Calculated properties

PrMgAu2 in P63/mmc by a learned potential, quasi-harmonic to first order, on a structure that the potential relaxed and DFT didn't → mean linear thermal expansion at 300 K by a learned potential 13.7 10⁻⁶/K, mean linear thermal expansion from 300 to 1000 K by a learned potential 14.0 10⁻⁶/K, mean Grüneisen parameter at 300 K by a learned potential 2.00, thermal pressure coefficient at 300 K by a learned potential 3.66 MPa/K, thermal expansion along a at 300 K by a learned potential 15.1 10⁻⁶/K, thermal expansion along b at 300 K by a learned potential 15.1 10⁻⁶/K
CsCl-type IrAl by SevenNet-0 (machine-learned potential) → volume 13.8 Å³ per atom
2H-ZnS, uniaxial strain ε = +0.5% along [0001] by DFT (PBEsol) → mean transverse strain -0.120 %
ZnCr2S4 in Imma by DFT (r2SCAN) (remark: the magnetic order is undecided) → largest atomic moment 2.79 μB, magnetisation 0.56 T, size of the spin polarisation at Fermi level 99 %, lead of parallel spins over the best other order 3 meV per magnetic atom [observed: ZnCr2S4 (Fd-3m): saturation moment per atom = 0.8571 μB (single crystal, in a saturating field, 1.5 K, pulsed-field magnetisation)]
BaZn(CO3)2 in P212121 by an optimally tuned hybrid with spin-orbit coupling → theoretical band gap 8.20 eV
Sc5As3P in P4/nmm by DFT (r2SCAN) → energy above competing phases 25 meV/atom, cohesive energy 5.02 eV/atom
Ti2InC MAX phase by DFT (PBEsol) → formation energy -0.77 eV per atom
Mg4CdO5 in I4/m by DFT (r2SCAN) (remark: doubtful) → hole mass (harmonic mean over directions) 1.573 m_e
picotpaulite (TlFe2S3), treated as non-magnetic by r²SCAN+rVV10 → formation energy -0.31 eV per atom
La2Si2O7 in C2/m by DFT (r2SCAN) → volume 14.7 Å³ per atom [observed: La2Si2O7 (P-1): volume = 13.17 Å³/atom (diffraction)]
fluorite-type SrF2, ε_biax = -2.4% in the (001) plane by DFT (PBEsol) → theoretical smallest direct gap 6.995 eV
Ra2ZnN2 in I4/mmm by r²SCAN+rVV10 → density 7.55 g/cm³, energy above competing phases -56 meV/atom, cohesive energy 3.42 eV/atom
open-framework Si (Si24) in Cmcm, ε_biax = -2.25% in the (001) plane by DFT (LDA) (remark: without LO-TO splitting) → highest zone-center phonon frequency 567 cm⁻¹ [observed: unstrained Si (Fd-3m): highest zone-centre phonon = 520.9 cm⁻¹ (Raman)]
tetragonal PdS by hybrid DFT (HSE06) → theoretical band gap 0.85 eV [observed: band gap = 1.6 eV]
LaCu2O4 in C2/c, start: r²SCAN by spin-polarised G₀W₀@r²SCAN (with PBEsol+U's spin-orbit coupling added) → splitting of the conduction edge between the spins by G0W0 from r2SCAN with spin-orbit coupling 0.00 eV, margin from the conduction edge up to the lowest empty d level by G0W0 from r2SCAN with spin-orbit coupling 0.00 eV
LaMnSiN3 in Cm, transition: Néel by r²SCAN linear response, Monte Carlo → Néel temperature by linear response 461 K